Computed values

* NaBa4Lu3H6O6 [P21/c]: an estimate of Ce³⁺'s light (r²SCAN+U ΔSCF and a learned potential's force constants) estimated Stokes shift for trivalent cerium 0.46 eV, estimated FWHM of each of the two Ce³⁺ emission bands at room temperature 355 meV
* ordered Si₀.₅Ge₀.₅ [P-6m2, #187]: PBEsol D_calc 3.937 g/cm^3, mean nearest-neighbour (NN) spacing 2.379 Å, unit cell dimension a 3.902 Å, cell parameter along the c axis 6.443 Å, mean bond length between the Si site and its 4 nearest neighbours 2.386 Å
* Ruddlesden-Popper Sr2TiO4 [I4/mmm], Pr on Sr's site: r²SCAN with HSE06 band edges (remark: Its formation energy is below zero at every Fermi level, so either the crystal takes up this defect in bulk, or a competing phase that would limit it isn't listed; 4f levels left out) (+1/0) defect level above the top of the valence band 3.52 eV, (+1/0) defect level below the bottom of the conduction band 0.00 eV
* Ca2Au2Cu [Immm], (100) surface, 4.2 Å film: TM (remark: doubtful) D(E) averaged from about 0.2 eV below to about 0.2 eV above E_F 0.447 states/eV per atom
* La₂RuCuN [P4/mmm, #123]: r2SCAN shear modulus of elasticity 42.0 GPa, Young modulus 111 GPa, Poisson's ratio 0.32, D_calc 7.28 g/cm^3, K 98.6 GPa, universal elastic anisotropy (A_U) 2.3
* Ca₃Au₈Sn₃ [P-1, #2]: LDA D(E) averaged from about 0.4 eV below to about 0.4 eV above E_F 0.379 states/eV per atom
* vertical gallium selenide/tin diselenide heterostructure of monolayers: r²SCAN+rVV10 binding energy between the layers 12.30 meV/Å^2, d_int 3.582 Å, interface dipole (ID) -0.047 eV
* Sc₂CuZn [Fm-3m, #225]: r2SCAN Drude plasma energy ħΩ_p 5.21 eV, Fermi velocity v_F (rms) 5.24 ×10⁵ m/s, product of electrical resistivity ρ and carrier mean free path λ 9.74 ×10⁻¹⁶ Ω m²
* KCa7Si3O12F3 [P31c]: r2SCAN in-plane electron effective mass m*_ab 0.66 m0, electron effective mass along c 0.53 m0
* La₃AgGeS₇ [P6₃, #173], hole transport: r²SCAN + spin-orbit coupling maximum power factor divided by relaxation time at room temperature 7.5 ×10¹⁰ W/(m K² s), maximum power factor divided by relaxation time at 600 K 12 ×10¹⁰ W/(m K² s), maximum power factor divided by relaxation time at 900 K 14 ×10¹⁰ W/(m K² s)
* monoclinic caesium tin chloride: r²SCAN+rVV10 E(VB) − E(VB−1) 0.00 eV
* wollastonite (CaSiO3) [P-1], interstitial Si: r²SCAN with HSE06 band edges luminescence band width at room temperature for capture of an electron by the defect with charge +4 0.78 eV